Simulation summary

[DFT (LDA)] NaCl-type CaSe: direction-averaged CLTE at 300 K = 13.64 ppm/°C, average Grüneisen parameter at 300 K = 1.457, constant-pressure heat capacity (Cp) at 300 K = 48.20 J/(mol K), absolute entropy at 298.15 K = 67.64 J/(mol K) [experiment: heat capacity 11.5 cal/(mol K) (298.15 K), standard entropy 67 J/(mol K) (single crystal, 298 K)]
[DFT-r2SCAN] Ca2PdAu3 in Pmm2: distance to the convex hull = 55 meV per atom, energy of cohesion = 3.79 eV per atom, density of states at the Fermi energy = 0.32 per eV per atom, unrenormalised electronic heat capacity coefficient = 4.44 mJ/(mol K²), ρ = 9.73 g/cm^3, spin-orbit-corrected formation energy per atom = -0.699 eV per atom
[PBEsol+DMFT at 600 K with a fixed double counting] TiV5 in C2/m, double counting: fixed, bands: pbesol, kelvin: 600: smaller of the magnetic-ion shares of the valence and conduction band edge states in DMFT, taken as 0 when no gap exists or a wide band sets it = 0.00 %, electronic heat capacity coefficient by DMFT = 41.10 mJ/(mol K²)
[DFT-r2SCAN] Cu2CdSiSe4 in I-42m: CV at 50 K = 72.0 J/(mol K), CV at 100 K = 131.2 J/(mol K), CV at 200 K = 173.6 J/(mol K), CV at 298 K = 186.4 J/(mol K), CV at 600 K = 196.0 J/(mol K), CV at 1000 K = 198.4 J/(mol K)
[PBEsol+DMFT] A15 Ti3Ir in Pm-3n: coefficient of the T-linear term in the electronic heat capacity = 18.180 mJ/(mol K²) [experiment: Sommerfeld coefficient 22.48 mJ/(mol K²) (from the heat capacity, on a polycrystal)]
[DFT-r2SCAN] BaPd2Al in Pmmn: distance to the convex hull = 0.0 meV per atom, energy of cohesion = 4.22 eV per atom, density of states at the Fermi energy = 0.33 per eV per atom, unrenormalised electronic heat capacity coefficient = 3.08 mJ/(mol K²), ρ = 6.55 g/cm^3
[PBEsol+DMFT] Rh4NiCu5 in P3m1, biaxial ε∥ = -1%, (0001) plane: coefficient of the T-linear term in the electronic heat capacity = 44.05 mJ/(mol K²)
[DFT-r2SCAN] alpha-KGdW2O8: CV at 50 K = 47 J/(mol K), CV at 100 K = 110 J/(mol K), CV at 200 K = 186 J/(mol K), CV at 298 K = 227 J/(mol K), CV at 600 K = 275 J/(mol K), CV at 1000 K = 289 J/(mol K) [experiment: heat capacity 251.2 J/(mol K) (300 K)]
[DFT-r2SCAN] Ta2NbMn in P4/mmm: distance to the convex hull = 69 meV per atom, energy of cohesion = 6.39 eV per atom, density of states at the Fermi energy = 0.65 per eV per atom, unrenormalised electronic heat capacity coefficient = 6.16 mJ/(mol K²), ρ = 13.14 g/cm^3, spin-orbit-corrected formation energy per atom = -0.008 eV per atom
[DFT-r2SCAN] VCuSi2 in P4/nmm: distance to the convex hull = 32 meV per atom, energy of cohesion = 4.80 eV per atom, density of states at the Fermi energy = 0.18 per eV per atom, unrenormalised electronic heat capacity coefficient = 1.64 mJ/(mol K²), ρ = 5.66 g/cm^3
[r²SCAN+rVV10] RbTaCl6 in C2/c: CV at 50 K = 79.2 J/(mol K), CV at 100 K = 131.2 J/(mol K), CV at 200 K = 172.8 J/(mol K), CV at 298 K = 186.4 J/(mol K), CV at 600 K = 196.0 J/(mol K), CV at 1000 K = 198.4 J/(mol K)
[PBEsol+DMFT] Sc2ZrPd in P4/mmm, biaxial ε∥ = -1%, (001) plane: coefficient of the T-linear term in the electronic heat capacity = 12.480 mJ/(mol K²)
[DFT-r2SCAN] Ac2O2Se in P-3m1: CV at 50 K = 37.0 J/(mol K), CV at 100 K = 72.0 J/(mol K), CV at 200 K = 102.5 J/(mol K), CV at 298 K = 113.5 J/(mol K), CV at 600 K = 121.5 J/(mol K), CV at 1000 K = 123.5 J/(mol K)
[PBEsol+DMFT] Ti2Cu5Pd in I4/mmm: coefficient of the T-linear term in the electronic heat capacity = 42.608 mJ/(mol K²)
[r²SCAN+U] Ca2V3O8 in P63: CV at 50 K = 29 J/(mol K), CV at 100 K = 91 J/(mol K), CV at 200 K = 192 J/(mol K), CV at 298 K = 246 J/(mol K), CV at 600 K = 300 J/(mol K), CV at 1000 K = 315 J/(mol K)
[r²SCAN+rVV10] Eu4OCl6 in P63mc: CV at 50 K = 103 J/(mol K), CV at 100 K = 189 J/(mol K), CV at 200 K = 244 J/(mol K), CV at 298 K = 260 J/(mol K), CV at 600 K = 271 J/(mol K), CV at 1000 K = 273 J/(mol K)
[PBEsol+DMFT] MoCo4Pt in F-43m, biaxial ε∥ = +1%, (001) plane: coefficient of the T-linear term in the electronic heat capacity = 52.608 mJ/(mol K²)
[DFT-r2SCAN] Tl2Cu2PaS4 in C2/m: distance to the convex hull = 0.0 meV per atom, energy of cohesion = 4.29 eV per atom, density of states at the Fermi energy = 0.18 per eV per atom, unrenormalised electronic heat capacity coefficient = 3.87 mJ/(mol K²), ρ = 7.26 g/cm^3, spin-orbit-corrected formation energy per atom = -0.907 eV per atom
[DFT-r2SCAN] Nb2GaSb3 in P-4m2: distance to the convex hull = 15 meV per atom, energy of cohesion = 4.21 eV per atom, density of states at the Fermi energy = 0.25 per eV per atom, unrenormalised electronic heat capacity coefficient = 3.60 mJ/(mol K²), ρ = 8.40 g/cm^3, spin-orbit-corrected formation energy per atom = -0.318 eV per atom
[DFT-r2SCAN] CuFeS2 in I-42d: CV at 50 K = 24.8 J/(mol K), CV at 100 K = 51.6 J/(mol K), CV at 200 K = 80.0 J/(mol K), CV at 298 K = 89.6 J/(mol K), CV at 600 K = 97.2 J/(mol K), CV at 1000 K = 98.8 J/(mol K) [experiment: heat capacity 101 J/(mol K) (chalcopyrite, 298 K)]
[DFT-r2SCAN] LaYAg2 in P4/mmm: distance to the convex hull = 22 meV per atom, energy of cohesion = 3.72 eV per atom, density of states at the Fermi energy = 0.65 per eV per atom, unrenormalised electronic heat capacity coefficient = 6.12 mJ/(mol K²), ρ = 7.15 g/cm^3
[PBEsol+DMFT] V4RhAu3 in I4/mmm: coefficient of the T-linear term in the electronic heat capacity = 33.264 mJ/(mol K²)
[DFT-r2SCAN] MgPdCuAg in F-43m: distance to the convex hull = 107 meV per atom, energy of cohesion = 3.40 eV per atom, density of states at the Fermi energy = 0.32 per eV per atom, unrenormalised electronic heat capacity coefficient = 3.04 mJ/(mol K²), ρ = 8.35 g/cm^3
[DFT-r2SCAN] Sr2Zn3Ge in Pmm2: distance to the convex hull = 36 meV per atom, energy of cohesion = 2.39 eV per atom, density of states at the Fermi energy = 0.48 per eV per atom, unrenormalised electronic heat capacity coefficient = 6.72 mJ/(mol K²), ρ = 4.91 g/cm^3